| crystal | space group | system | method | cell volume per atom [Å³ per atom] | lab value |
|---|---|---|---|---|---|
| Ta3Nb2Sn2Te2 | Cm | - | PBE | 21.5 | - |
| ScInAlN3 | P3m1 | - | r2SCAN+rVV10 | 10.7 | - |
| Bi2Cs | Fd-3m | - | optB88-vdW | 40.6 | - |
| ScRbS2 | R-3m | - | PET-OMAD-S (machine-learned potential) | 23.5 | volume = 23.98 Å³/atom (293 K, diffraction) |
| Bi2Na2Se3S | Imm2 | - | SevenNet-l3i5 (machine-learned potential) | 26.4 | - |
| W5C4 | R-3m | - | r2SCAN | 11.1 | - |
| Ta2Sr2O7 | Cmc2_1 | - | r2SCAN+rVV10 | 13.8 | volume = 13.84 Å³/atom (diffraction) |
| BiB2O3F3 | P1 | - | HSE06 | 13.7 | - |
| Tl6SrBa | P4/mmm | - | r2SCAN | 31.6 | - |
| BiBr3 | R-3c | - | r2SCAN+rVV10 | 33.3 | BiBr3 (C2/m): volume = 36.37 Å³/atom (diffraction) |
| Sc2Cu | I4/mmm | - | PBE | 20.1 | - |
| cubic double perovskite ReMgBa2O6 | - | - | r2SCAN | 13.2 | volume = 13.21 Å³/atom (diffraction) |
| RhSrF6 | R-3m | - | r2SCAN | 13.1 | - |
| SrLiSb | Pnma | - | r2SCAN | 27.5 | volume = 27.29 Å³/atom (diffraction) |
| Lu2LiRbO4 | R-3m | - | r2SCANh | 13.8 | - |
| HfBe2N2 | P6_3/mmc | - | r2SCAN | 8.4 | - |
| cubic InP | F-43m | +1% (111) biaxial strain | PW91 | 26.7 | unstrained InP (F-43m): volume = 25.03 Å³/atom (diffraction) |
| bcc Nb | - | P = 12 GPa | r2SCAN | 17.0 | Nb (Im-3m) at ambient pressure: volume = 18.07 Å³/atom (diffraction) |
| GaCaLi | Pnma | - | PBEsol | 22.0 | - |
| Cd2K2Te3 | Cmc2_1 | - | r2SCAN | 37.7 | - |
| InB3N4 | P-43m | +0.75% biaxial strain in the (001) plane | MACE-MPA-0 (machine-learned potential) | 8.2 | - |
| hcp Y | P63/mmc | - | PBEsol | 31.3 | volume = 33.79 Å³/atom (diffraction) |
| AlB2-type HfB2 | P6/mmm | - | MACE-MPA-0 (machine-learned potential) | 10.0 | volume = 9.90 Å³/atom (diffraction) |
| antifluorite Li2S | - | +3% (110) biaxial strain | rev-vdW-DF2 | 16.1 | unstrained Li2S (Fm-3m): volume = 15.62 Å³/atom (diffraction) |